{"formula": "Cmc21 Bi2GeO5(100) on I4/mcm Ba3SiO5(110)", "xc": "r2SCAN+rVV10", "interfacial work of separation [J m-2]": 1.50, "shortest film–substrate distance [Å]": 2.13, "interface dipole barrier [eV]": 1.68}
{"formula": "Ca5SnS6 (calcium tin sulfide)", "sg": "C2/m", "xc": "HSE06", "computed min. direct gap [eV]": 2.99, "computed band gap including spin-orbit coupling [eV]": 2.67, "computed Eg^dir (with SOC) [eV]": 2.98}
{"formula": "B6O(01-12) [R-3m]/Cu2ZnSnS4(100) [I-4] stack", "xc": "r2SCAN+rVV10", "interfacial work of separation [J m-2]": 1.83, "shortest film–substrate distance [Å]": 1.83, "interface dipole barrier [eV]": 0.243}
{"formula": "Sr6ZrO8 (strontium zirconium oxide)", "sg": "Fm-3m", "case": "N dopant on an O site (NO), Wyckoff 24e, x = 0.21, y = 0, z = 0", "xc": "r2SCAN with HSE06 band edges", "remark": "further charges may be stable", "(+3/+1) level relative to the valence band maximum [eV]": 1.16, "(+3/+1) level's depth below the conduction band minimum [eV]": 4.14, "(+1/0) level relative to the valence band maximum [eV]": 1.51, "(+1/0) level's depth below the conduction band minimum [eV]": 3.79, "(0/-1) level relative to the valence band maximum [eV]": 2.43, "(0/-1) level's depth below the conduction band minimum [eV]": 2.87}
{"formula": "WFeLaCaO6", "sg": "P1", "xc": "HSE06", "highest Fe on-site moment magnitude within atom-centered spheres [Bohr magnetons]": 3.42, "highest W on-site moment magnitude within atom-centered spheres [Bohr magnetons]": 0.39}
{"formula": "MgBa2B6O12", "sg": "R-3", "case": "Mg vacancy (VMg)", "xc": "r2SCAN with HSE06 band edges", "(+2/+1) level relative to the valence band maximum [eV]": 0.62, "(+2/+1) level's depth below the conduction band minimum [eV]": 6.57, "(-1/-2) level relative to the valence band maximum [eV]": 2.36, "(-1/-2) level's depth below the conduction band minimum [eV]": 4.84}
{"formula": "MnPd5As (manganese palladium arsenide)", "sg": "P4/mmm", "case": "neutral Pd vacancy (VPd) (11-fold site), pure-element reservoirs, 28-atom supercell", "xc": "r2SCAN", "E_f [eV]": 1.40}
{"formula": "Ag2SeO4 (silver selenate)", "sg": "Fddd", "expt.": "formation enthalpy -422.51 kJ/mol (powder, 298 K, solution calorimetry)", "xc": "r2SCAN", "formation energy per atom [eV/atom]": -0.54}
{"formula": "Fe8Co", "sg": "I4/mmm", "xc": "r2SCAN", "L*": 78, "a* value": 0.00, "CIELAB b* (+ yellow, − blue)": 2, "C*": 2}
{"formula": "Co4N (tetracobalt nitride)", "sg": "Pm-3m", "expt.": "Co4N (Pm-3m): ordered moment 1.48 μB (film, for Co, 300 K, XMCD)", "xc": "vdW-DF2", "DOS within ~0.4 eV of EF [states/eV per atom]": 1.360, "spin polarisation near the Fermi level [%]": -73.12, "max. atomic spin moment ms [Bohr magnetons]": 1.914}
{"formula": "intermetallic Hf2MoFe3", "sg": "R-3m", "xc": "r2SCAN", "magnetic moment [μB/atom]": 0.00}
{"formula": "NiY6Si2S14", "sg": "P3", "xc": "r2SCAN", "average volume per atom [Å³/atom]": 20.6}
{"formula": "In2GaBP4", "sg": "Pmm2", "xc": "AM05", "remark": "doubtful: it includes the strain energy of another functional's geometry", "formation energy per atom [eV/atom]": -0.10}
{"formula": "MoMn5C3", "sg": "Cm", "case": "(13-1) surface", "xc": "r2SCAN", "surface energy [J m-2]": 1.89}
{"formula": "RbErO2(0001) [R-3m] deposited on Ca4As2O(001) [I4/mmm]", "xc": "r2SCAN+rVV10 with HSE06 band edges", "remark": "4f levels left out", "hole barrier from RbErO2 into Ca4As2O [eV]": 1.07, "electron barrier from Ca4As2O into RbErO2 [eV]": 4.30}
{"formula": "intermetallic Ca6Pd5Sn", "sg": "Immm", "xc": "r2SCAN", "reflectance at a wavelength of 450 nm [%]": 49, "reflectance at a wavelength of 550 nm [%]": 67, "reflectance at a wavelength of 633 nm [%]": 72, "reflectance at a wavelength of 650 nm [%]": 73}
{"formula": "SrCaTi2O6", "sg": "Pmc21", "xc": "r2SCAN", "mean Bader charge on strontium atoms [e]": 1.61, "mean Bader charge on calcium atoms [e]": 1.62, "mean Bader charge on titanium atoms [e]": 2.33, "mean Bader charge on oxygen atoms [e]": -1.32}
{"formula": "MgTi2C", "sg": "R3m", "xc": "SevenNet-0 (machine-learned potential)", "GH [GPa]": 37.27, "aggregate Young's modulus Y (VRH) [GPa]": 97.30, "elastic stiffness constant C11 [GPa]": 178.3, "elastic stiffness constant C12 [GPa]": 66.73, "elastic stiffness constant C13 [GPa]": 48.14, "elastic stiffness constant C33 [GPa]": 102.0}
{"formula": "Hg5Sn2S7 (mercury tin sulfide)", "sg": "C2/m", "case": "P = 2 GPa", "xc": "PBEsol", "DOS within ~0.4 eV of EF [states/eV per atom]": 0.234}
{"formula": "ScTi3N4 (scandium titanium nitride)", "sg": "C2/m", "case": "double counting: following, bands: r2scan, kelvin: 600", "xc": "r2SCAN+DMFT at 600 K", "relative DMFT spectral weight of the magnetic ions at the poorer gap edge (taken as 0 for no gap or a gap set by a wide band) [%]": 0.00}
{"formula": "NaAlTi7O16", "sg": "Pmm2", "xc": "B3LYP", "magnetic moment [μB/atom]": 0.00}
{"formula": "natisite-type lithium vanadyl silicate", "xc": "r2SCAN+U and HSE06", "static k value": 11.8}
{"formula": "K2HfTiO5", "sg": "Cmc21", "xc": "r2SCAN", "E_hull [meV per atom]": 62, "atomisation energy per atom [eV/atom]": 5.97, "ρ [g/cm^3]": 4.69, "E_form (SOC) [eV/atom]": -2.974}
{"formula": "NiAgCu6", "sg": "Pm", "case": "neutral Cu vacancy (next to 4 Ag, 6 Cu and 2 Ni), 32-atom cell", "xc": "r2SCAN", "mean radial displacement of the defect's first coordination shell (positive outward) [Å]": -0.012, "max. displacement of host atoms [Å]": 0.144}